Computed values

Crystal	Space group	Case	experimental value	Method	Remark	Result
Li2NaO4V	Pmn21, orthorhombic	-	-	PBE	-	formation energy -2.3 eV/atom
F5NaO2V2	I4/mmm, tetragonal	bands: r2scan	-	constrained RPA (on r2SCAN's bands without spin)	-	repulsion U in the frontier d bands by constrained RPA 6.3 eV; ratio U/W of the frontier d bands by constrained RPA 5.47; ratio of the cost of moving an electron between two ions to its orbitals' spread by hopping 5.69
rock-salt lithium bromide	Fm-3m, cubic	at 15 GPa	LiBr (Fm-3m): highest zone-centre phonon = 171 cm⁻¹ (film, 295 K, far-infrared transmission minimum)	PBEsol	without LO-TO splitting	highest zone-center phonon 354 cm-1
Ba2GdKTe4	I4/mmm, tetragonal	-	-	r2SCAN+rVV10	-	largest atomic moment 7.03 μB; magnetisation 0.00 T; lead of parallel spins over the best other order -5 meV per magnetic atom
C2IPSc4	P63/mmc, hexagonal	-	-	r2SCAN+rVV10	-	density 4.35 g/cm³; energy above competing phases 30 meV/atom; cohesive energy 5.72 eV/atom; states at Fermi level 0.11 per eV per atom
TlPb3Se3F	P3m1	-	-	r2SCAN+rVV10	-	calculated least direct gap 0.80 eV
hexagonal vanadium diboride	-	-0.75% uniaxial strain along [11-20]	-	PBEsol	-	mean transverse strain 0.142 %
(100) Ga3Ir surface	P42/mnm, tetragonal	13.0 Å film	-	PET-OMat-S (machine-learned potential)	-	surface energy 1.3 J/m2
AsNaZn	P4/nmm, tetragonal	on the lattice of NaFeAs	-	PBEsol	-	mean distance to the nearest neighbour 2.608 Å; mean distance from the Zn site to its 4 nearest neighbours 2.493 Å
fluorite-type scandium(II) hydride	-	-	-	PBEsol	-	electron-phonon coupling constant λ 0.246; electrons' mean free path at 300 K 11.56 nm
BaHgPd	P63/mmc, hexagonal	-	-	PBEsol with the coupling to phonons	-	Sommerfeld coefficient γ 3.61 mJ/(mol K²)
MgMo2Nd2O10	P21/c, monoclinic	-	-	r2SCAN+rVV10	-	volume 12 Å³/atom
B5BeP3	P-42m, tetragonal	-	-	PBE	-	magnetic moment 0.0 μB/atom
CaHfF6	P-31c	-	-	HSE06	-	calculated band gap 9.5 eV
ScNi2Zn	Fm-3m	-	-	r2SCAN	-	density 7.08 g/cm³; energy above competing phases 44 meV/atom; cohesive energy 4.10 eV/atom; states at Fermi level 0.69 per eV per atom
Ni3Sc2Si	P63/mmc, hexagonal	-	-	r2SCAN	-	volume 14 Å³/atom
ordered Mg0.5Zn0.5O	P4/mmm, tetragonal	-0.75% biaxial strain in the (001) plane	-	PBEsol	-	static dielectric constant 16
Ti3SnV2S4	P-6m2	-	-	PBE	-	largest atomic moment 0.81 μB; magnetisation 0.00 T; size of the spin polarisation at Fermi level 0.0 %; lead of parallel spins over the best other order -15 meV per magnetic atom
NaS2Sc	R-3m, rhombohedral	-	-	HSE06	-	calculated band gap 2.7 eV
AlGa2Te3	C2/m, monoclinic	-	-	r2SCAN+rVV10	-	energy above competing phases -6 meV/atom
delafossite copper(I) gallium oxide	-	+3.6% uniaxial strain along [0001]	-	PBEsol	-	lowest optical phonon at the zone centre (negative if imaginary) 126.9 cm⁻¹; mean lattice thermal conductivity at 300 K 23.64 W/(m K); lattice thermal conductivity across the c axis at 300 K 18.91 W/(m K); lattice thermal conductivity along the c axis at 300 K 33.10 W/(m K); mean lattice thermal conductivity at 300 K with a single isotope of each element 24.08 W/(m K)
Au2Ge2Th	I4/mmm, tetragonal	-	-	r2SCAN	-	density 12.54 g/cm³; cohesive energy 4.58 eV/atom; states at Fermi level 0.31 per eV per atom
2H-CuO2Sc	-	-	-	PBEsol	-	elastic constant C33 390.3 GPa; elastic constant C44 18.80 GPa; Poisson's ratio (Hill average) 0.359; longitudinal speed of sound in a polycrystal 6.743 km/s; transverse speed of sound in a polycrystal 3.161 km/s; elastic Debye temperature 455.2 K
As2KRh5Zr	P4/mmm, tetragonal	-	-	PBE	-	formation energy -0.6 eV/atom
LiMgTl2	Fm-3m, cubic	wavelength: 250, thickness: 10	-	PBEsol, from the optical spectrum	-	plasma energy of the free electrons 9.15 eV
B3Mg2N3Te2	P321, trigonal	-	-	HSE06+D3	-	calculated least direct gap 4.11 eV; density 3.55 g/cm³; energy above competing phases 102 meV/atom
IrLu2SiTe	R3m, rhombohedral	-	-	the learned potential PET-MAD, at its own relaxed structure and not DFT's	-	volume in a learned potential, at its own relaxed structure 22.32 Å³ per atom; formation energy in a learned potential, at its own relaxed structures -1.300 eV per atom; energy above rivals in a learned potential, at its own relaxed structures -31 meV per atom
lutetium oxide bromide	P4/nmm, tetragonal	-	-	r2SCAN+rVV10	without LO-TO splitting	highest zone-center phonon 585 cm-1
Cu3S2	P-421m	-	-	PBEsol	-	volume 15 Å³/atom
cubic boron monoarsenide	F-43m, cubic	-1.6% biaxial strain in the (111) plane	unstrained BAs (F-43m): volume = 13.63 Å³/atom (diffraction)	optB88-vdW	-	volume 14 Å³/atom
ZrVC2	P4/mmm	-	-	PBEsol	-	volume 11 Å³/atom
MoSi4Ti2V	Pmm2, orthorhombic	+1.5% biaxial strain in the (010) plane	-	PBE	-	volume 15 Å³/atom